{"formula": "Ga₃Zn₄MgCa₂", "sg": "P-4m2, tetragonal", "xc": "DFT (r2SCAN)", "unscreened intraband plasma energy [eV]": 5.75, "unscreened plasma energy (minimum over polarisation directions) [eV]": 5.51, "lowest-energy plasmon [eV]": 12.61, "absorptance averaged over the solar spectrum in the opaque limit [%]": 35, "luminous transmittance T_lum for a 10 nm thin film [%]": 24, "bandwidth of hyperbolic dispersion [eV]": 0.00}
{"formula": "HgPb₂SeTe₂", "sg": "I4/mmm, tetragonal", "xc": "GAM", "heat of formation [eV atom⁻¹]": -0.16}
{"formula": "RhCa₂F₈", "sg": "C2/m, monoclinic", "xc": "DFT (r2SCAN)", "site-projected magnetic moment of Rh [Bohr magnetons]": 0.55}
{"formula": "SnZn₂GeN₄ (110) surface", "sg": "Pmn2₁, orthorhombic", "case": "terminated by Sn over N, from the bulk band edges", "xc": "DFT (r2SCAN)", "surface electron affinity χ [eV]": 4.09}
{"formula": "InLiSiF₆", "sg": "P312, trigonal", "xc": "DFT (r2SCAN)", "main component V_zz of the EFG tensor at Li [×10²¹ V/m²]": 0.031, "Li quadrupolar asymmetry parameter η_Q": 0.00, "magnitude of C_Q(Li) [MHz]": 0.030, "highest-frequency Li NQR line [MHz]": 0.015, "main component V_zz of the EFG tensor at In [×10²¹ V/m²]": -3.53, "In quadrupolar asymmetry parameter η_Q": 0.00}
{"formula": "Pu₃MnTl₄O₁₂", "sg": "Im-3m, cubic", "xc": "r2SCAN+U", "magnitude of the Mn spin magnetic moment with spin-orbit coupling [Bohr magnetons]": 4.31, "magnitude of the Pu spin magnetic moment with spin-orbit coupling [Bohr magnetons]": 1.96, "magnitude of the O spin magnetic moment with spin-orbit coupling [Bohr magnetons]": 0.11, "total spin magnetization with SOC [μB per formula unit]": 10.64}
{"formula": "SnTlLiS₂", "sg": "C2/m, monoclinic", "xc": "r2SCAN+rVV10 shifted to the HSE06 gap", "refractive index at 589 nm normal to the bc plane": 3.32, "RI at 589 nm (along b)": 3.47, "refractive index n_c at 589 nm": 3.87}
{"formula": "Ag3AsO4", "sg": "R3c", "xc": "MACE-MPA-0 (machine-learned potential)", "average volume per atom [Å³ per atom]": 15.5, "observed": "Ag3AsO4 (P-43n): volume = 14.31 Å³/atom (diffraction)"}
{"formula": "ZnBi₂O₄", "sg": "C2/m, monoclinic", "xc": "DFT (r2SCAN)", "heat of formation [eV atom⁻¹]": -1.32}
{"formula": "Ti4GaSn", "sg": "P-6m2", "xc": "DFT (r2SCAN)", "bulk modulus K [GPa]": 120}
{"formula": "BiAg₅Se₄", "sg": "Immm, orthorhombic", "xc": "DFT (r2SCAN)", "electron effective mass m* [m_0]": 0.25}
{"formula": "α-W(110) deposited on MgSe(100)", "xc": "r2SCAN+rVV10 with HSE06 band edges", "remark": "this method failed a lab check: a barrier's change between two metals on one substrate", "n-type Schottky barrier [eV]": -0.0708, "p-type Schottky barrier [eV]": 2.61}